Simulation summary

Formula	Symmetry	Case	Theory	Remark	Result	observed
KIrIn₃ intermetallic	No. 221	-	r2SCAN	-	imaginary part of the dielectric constant due to interband transitions at 0.5 eV 2.5; imaginary part of the dielectric constant due to interband transitions at 0.75 eV 1.9; imaginary part of the dielectric constant due to interband transitions at 1 eV 1.6; imaginary part of the dielectric constant due to interband transitions at 1.25 eV 0.71; imaginary part of the dielectric constant due to interband transitions at 1.5 eV 3.8; imaginary part of the dielectric constant due to interband transitions at 2 eV 14	-
thallium silver copper iodide Tl₂AgCuI₄	No. 121	-	r²SCAN+rVV10 shifted to the HSE06 gap	-	computed excess of the optical onset over the energy gap 0.35 eV; threshold energy for direct absorption of 10 per micrometer 3.24 eV; linear absorption coefficient (direct transitions, 589 nm) 0.82 per μm; ideal PCE at 0.5 μm absorber thickness (direct transitions only) 17.4 %	-
Heusler SnCo₂Ti	-	(110)-plane biaxial strain: +1.5%	LDA	doubtful	total energy per atom referenced to zero strain 5.486 meV per atom; average in-plane stress (σxx + σyy)/2 (tensile > 0) 4.100 GPa	-
alpha-VSr₂O₄	No. 139	(001) surface plane, slab thickness = 18.9 Å	PBEsol	-	density of states N(E) averaged over approximately EF ± 0.2 eV 0.359 states/eV per atom; spin polarisation near the Fermi level 83.80 %	-
magnesium nickel silicide MgNi₆Si₆	No. 191	-	r2SCAN	-	product of resistivity and electron mean free path along the least favourable axis 25.0 ×10⁻¹⁶ Ω m²	-
γ-BiB3O6	P21/c	-	r2SCAN	-	bulk modulus 73 GPa	BiB3O6 (C2): bulk modulus = 38 GPa (high-pressure powder XRD)
Ho5Ni2Bi	I4/mcm	-	r2SCAN	-	first-neighbor distance r(Ho–Ni) 2.83 Å; first-neighbor distance r(Ho–Bi) 3.27 Å	-
LiAu₄ intermetallic	No. 71	-	MS0	doubtful: it includes the strain energy of another functional's geometry	E_f -0.27 eV per atom	-
GaAlNBi	No. 156	-	HSE06	doubtful: it includes the strain energy of another functional's geometry	E_f -0.07 eV per atom	-
CaRhZn₂Ga intermetallic	No. 44	-	r2SCAN	-	average QTAIM charge of Ca 1.39 e; average QTAIM charge of Rh -0.86 e; average QTAIM charge of Zn -0.12 e; average QTAIM charge of Ga -0.29 e	-
beta-GaS	-	holes	PBEsol on HSE06 bands	-	300 K effective mass for conductivity in the a direction 2.6 m_e; c-axis conductivity mass at 300 K 0.22 m_e	-
Zn₂GeF₆	No. 162	-	HSE06	-	ε∞ 2.70; refractive index 1.64; birefringence magnitude 0.002; normal-incidence reflectivity from ε∞ 0.059; electronic contribution to the polarizability 9.95 Å³ per formula unit	-
PrBa₂SbO₆	No. 148	-	HSE06	-	ε∞ 3.85; refractive index 1.96; birefringence magnitude 0.017; normal-incidence reflectivity from ε∞ 0.105; electronic contribution to the polarizability 18.6 Å³ per formula unit	-
CsAsCl₆	No. 216	-	r2SCAN	-	E_f -1.07 eV per atom	-
Pb₄O₈BP	No. 14	substitutional sulfur impurity at the oxygen site (S_O), atomic position 4e: 0.21, 0.72, 0.16	DD-RSH-CAM	-	(4+/2+) thermodynamic transition level above the valence band edge 1.39 eV; (4+/2+) thermodynamic transition level below the conduction band edge 3.42 eV; (2+/0) thermodynamic transition level above the valence band edge 1.53 eV; (2+/0) thermodynamic transition level below the conduction band edge 3.28 eV	-
GdScGeH	I4/mmm	-	r2SCAN	-	computed energy band gap 0.00 eV	-
strontium lanthanum nitride Sr₃La₂N₄	No. 12	-	r2SCAN	-	shear elastic modulus 28.9 GPa; Young's modulus 72.6 GPa; Poisson ratio 0.26; density ρ 5.09 g/cm^3; incompressibility K 45.4 GPa; Ranganathan–Ostoja-Starzewski anisotropy index 1.1	-
titanium niobium arsenide Ti₂NbAs₂	No. 127	-	r2SCAN	-	CIE 1976 lightness 76; CIE a* 2; colour coordinate b* 5; metric chroma C*ab 5	-
Ni₆InAl intermetallic	No. 123	-	r2SCAN	-	imaginary part of the dielectric constant due to interband transitions at 3 eV 8.6; imaginary part of the dielectric constant due to interband transitions at 5 eV 7.7	-
FeSb₂O₆	No. 162	-	PET-OMat-S (machine-learned potential)	-	elastic stiffness constant C44 33.73 GPa; isotropic Poisson ratio (VRH) 0.316; longitudinal acoustic velocity (polycrystalline average) 5.493 km s⁻¹; polycrystalline transverse sound velocity 2.851 km s⁻¹; Debye characteristic temperature from elastic data 410.2 K	-
Zn₂MgCa₃N₂Sb₂	No. 6	-	r2SCAN	-	optical absorption threshold at 10 per micron 2.128 eV; spectral reflectance at 589 nm 34.99 %; index of refraction n for 589 nm light 3.843; k at 589 nm 0.438; index of refraction n for 193 nm light 1.448; k at 193 nm 1.976	-
MnFe₈Ni₃ intermetallic	No. 47	-	MS1	-	cell volume per atom 11.6 Å^3/atom	-
NpBrCl₂	No. 9	-	r²SCAN+rVV10 shifted to the HSE06 gap	-	index of refraction at 589 nm along a principal axis tilted 7° from a 1.82; refractive index for 589 nm light polarised parallel to the b-axis 1.85; refractive index n for 589 nm light polarised almost normal to the a–b plane 1.97	-
rhenium phosphide ReP	No. 187	-	r²SCAN+rVV10	-	magnetic moment per atom 0.00 μB/atom	-
titanium zirconium nitride TiZr₂N	No. 71	-	r2SCAN	-	density ρ 5.994 g/cm^3; mean distance to the closest neighbouring atom 2.148 Å; a-axis lattice constant 3.326 Å; b-axis lattice constant 4.082 Å; c 9.970 Å; Ti-site bond length averaged over the 2 nearest neighbours 2.041 Å	-
luzonite-type GaIn₃As₄	No. 215	substitutional magnesium impurity at the gallium site (Mg_Ga)	HSE06	-	acceptor ionization energy (0/−) 0.03 eV; (0/−) thermodynamic transition level below the conduction band edge 0.55 eV	-
PrCuGa3	I4mm	-	r2SCAN	-	bulk modulus 90 GPa	-
Al₃NAs₂	No. 119	+4.5% biaxial strain in (001), no Poisson relaxation	GW (G₀W₀@r²SCAN)	-	computed energy band gap 1.34 eV	-
MgCu₂GeSe₄	No. 121	-	r2SCAN	-	maximum e33 over all directions 0.08 C/m²; max. longitudinal piezo coefficient d 1.1 pC/N; largest shear component of the piezoelectric strain tensor 2.0 pC/N; absolute hydrostatic piezoelectric constant dh 0.0 pC/N; longitudinal g_max 10.9 mV m/N; square of the maximum thickness-mode electromechanical coupling factor 0.1 %	-
Tb₂Ni₂In intermetallic	No. 65	-	r2SCAN	metallic, and in good metals electrons carry most of the heat	bulk/shear modulus ratio 2.22; longitudinal wave velocity 3.88 km s⁻¹; shear wave velocity 2.06 km s⁻¹; mean acoustic wave velocity 2.30 km s⁻¹; T_Debye 251 K; amorphous limit of the lattice thermal conductivity 0.60 W m-1 K-1	-
Ca₂Pb intermetallic	No. 62	at T = 600 K	r2SCAN	-	lattice contribution to the thermal conductivity parallel to a 0.57 W m-1 K-1; κL along b 0.79 W m-1 K-1; κL along c 0.64 W m-1 K-1	-
MgMoO₄·H₂O	No. 2	-	r2SCAN	-	second-order elastic constant C44 27.1 GPa; second-order elastic constant C55 22.3 GPa; second-order elastic constant C66 44.6 GPa; second-order elastic constant C14 -3.9 GPa; second-order elastic constant C15 -1.0 GPa; second-order elastic constant C16 2.3 GPa	-